With r2SCAN+rVV10, we obtain for InAlS2 in C2/c (remark: without LO-TO splitting) a highest zone-center phonon of 509 cm-1.
With r2SCAN+rVV10, we obtain for KBa4Bi3O in I4/mcm a field gradient Vzz (K) of 1.84 ×10²¹ V/m², a field gradient's asymmetry (K) of 0.00, a quadrupole coupling size (K) of 2.69 MHz, a highest NQR line (K) of 1.34 MHz, a field gradient Vzz (Ba) of -8.48 ×10²¹ V/m² and a field gradient's asymmetry (Ba) of 0.89.
Calculations on valence-band holes in Sr3W2O9 in R-3c with HSE06+SOC yield a Seebeck coefficient at 600 K (doping 1e+18 per cm³) of 702 μV/K, a Seebeck coefficient at 600 K (doping 1e+19 per cm³) of 504 μV/K, a Seebeck coefficient at 600 K (doping 1e+20 per cm³) of 307 μV/K and a Seebeck coefficient at 600 K (doping 1e+21 per cm³) of 120 μV/K.
With DFT (r2SCAN), we obtain for Na4Cr3USe8 in R-3m a volume of 22 Å³/atom.
In the lab, TiSe2 (P-3m1) shows a volume of 21.80 Å³/atom (diffraction). With GFN1-xTB (tight binding), we obtain for titanium diselenide (TiSe2) in P42/mnm (remark: doubtful: it relaxed to a cell whose proportions differ from the given one's by over 8%) a volume of 21 Å³/atom.
Calculations on C19H17NaO19Zn3 in P1 with r2SCAN+rVV10 yield an electrons per atom (filled shells, Zn 3d) of 10, a band centre from the valence band top (filled shells, Zn 3d) of -3.96 eV, an electrons per atom (filled shells, H 1s) of 0.5, a band centre from the valence band top (filled shells, H 1s) of -6.01 eV, an electrons per atom (filled shells, C 2p) of 2.5 and a band centre from the valence band top (filled shells, C 2p) of -4.68 eV.
With r2SCAN+U, we obtain for Mg2NiTa2O8 in C2/c a volume of 11 Å³/atom.
Calculations on a selenium antisite on the tellurium site in Y2TeSe2 in Immm with r2SCAN+rVV10 with HSE06 band edges yield a unpaired electrons (charge +1) of 1 and a unpaired electrons (charge 0) of 0.00.
Calculations on a (130)-oriented Hf4AlC2 surface in Cmcm with DFT (r2SCAN) yield a work function of 3.9 eV.
Calculations on a hydrogen interstitial in titanite-type CaGe2O5 in C2/c with hybrid DFT (HSE06) yield a transition level above valence band (+1/-1) of 4.24 eV and a transition level below conduction band (+1/-1) of 0.39 eV.
With DFT (r2SCAN), we obtain for Ca3Ag2Sn in P4/mmm an absorption of a small sphere in water (400 to 700 nm) of 34 μm²/μm³ and an absorption of a small sphere in water (700 to 1350 nm) of 4.3 μm²/μm³.
With DFT-LDA, we obtain for Al5BN5P in Cm a calculated smallest direct gap of 0.794 eV.
With DFT (r2SCAN), we obtain for Rb8AuIn11 in P63/m a shear modulus of 8 GPa and a Young's modulus of 21 GPa.
With r2SCAN+rVV10 shifted to the HSE06 gap, we obtain for C11H10ClCuN3O2 in P-1 an onset of direct absorption at 1 per μm of 3.84 eV, a calculated onset above band gap of 0.81 eV, an onset of direct absorption at 10 per μm of 4.77 eV, a direct absorption at 589 nm of 0.00 per μm and an efficiency of an ideal solar cell 0.5 μm thick by direct absorption of 1.1 %.
Calculations on Se on S's site in 2H-WS2 in P63/mmc (in the growth that favours it most) with r2SCAN+rVV10 with HSE06 band edges yield a formation energy with Fermi level at valence band top (charge 0) of 0.02 eV.
With hybrid DFT (HSE06), we obtain for Y16C7AsS8 in P-1 a magnetic moment of 0.0 μB/atom.